Computed values

Crystal, Symmetry, Theory, Result, expt.
Cu2Na2O6Te, C2/m, r²SCAN+U, mean field temperature 59 K; Curie Weiss temperature -25 K, "Curie-Weiss temperature -87 K (fitted between 300 and 600 K, from the magnetic susceptibility)"
Bi2AlCrO6, R3, r²SCAN+U, mean field temperature 2.5 K; Curie Weiss temperature -6.3 K, -
Pd5Ti4Zn, P4/mmm, r2SCAN meta-GGA, mean field temperature 319 K; magnon bandwidth 569 meV, -
Cl8CsFe2, C2/m, r2SCAN meta-GGA, mean field temperature 202 K; Curie Weiss temperature 149 K; magnon bandwidth 44 meV; fastest magnon speed 7.8 km/s; slowest magnon speed 1.3 km/s, -
AsFeZr, Pnma, r2SCAN meta-GGA, mean field temperature 1130 K; Curie Weiss temperature 715 K; magnon bandwidth 433 meV; fastest magnon speed 37 km/s, -
Sc3Co3Zn8, Immm, r2SCAN meta-GGA, mean field temperature 1150 K; Curie Weiss temperature 1140 K; magnon bandwidth 797 meV, -
Ga3Ni2RhTi3, P-62m, r2SCAN meta-GGA, mean field temperature 88 K; Curie Weiss temperature 88 K, -
AgIO6Rh, P-31c, r2SCAN meta-GGA, mean field temperature 154 K; Curie Weiss temperature 154 K; magnon bandwidth 120 meV, -
Cl8Cu2SnTl, P-1, r²SCAN+U+rVV10, mean field temperature 277 K; Curie Weiss temperature 210 K, -
Co2O5Sr2, P4/mmm, r2SCAN meta-GGA, mean field temperature 461 K, -
FeSe2Tl, C2/m, r2SCAN meta-GGA, mean field temperature 1920 K; Curie Weiss temperature -2280 K; magnon bandwidth 235 meV; fastest magnon speed 97 km/s, -
SrLaIrO6, P-31c, r2SCAN meta-GGA, mean field temperature 221 K; Curie Weiss temperature 221 K; magnon bandwidth 81 meV, -
Sr2Mn(BO3)2, C2/m, r²SCAN+U, mean field temperature 19 K; Curie Weiss temperature -25 K, -
Ba2LaPtO6, Fm-3m, r2SCAN meta-GGA, mean field temperature 231 K; Curie Weiss temperature 231 K; magnon bandwidth 165 meV, -
Na3MgRu2O6, P-1, r2SCAN meta-GGA, mean field temperature 256 K; Curie Weiss temperature 223 K, -
MnF3·3H2O, P2_1/c, r²SCAN+U+rVV10, mean field temperature 14 K; Curie Weiss temperature 14 K; magnon bandwidth 3.6 meV; spin wave stiffness 1.6 meV Å²; exchange stiffness 0.02 pJ/m, -
InTi2Zn, P4/mmm, r2SCAN meta-GGA, mean field temperature 533 K; magnon bandwidth 548 meV; fastest magnon speed 36 km/s; slowest magnon speed 15 km/s, -
Cr2NiRh2, C2/m, r2SCAN meta-GGA, mean field temperature 934 K; Curie Weiss temperature -1280 K; magnon bandwidth 241 meV, -
C24H18Cl4Mn2N12, P-1, r²SCAN+rVV10, mean field temperature 7.9 K; Curie Weiss temperature -9.7 K, -
AlGd3MnS7, P6_3, r2SCAN meta-GGA, mean field temperature 374 K; Curie Weiss temperature -69 K, -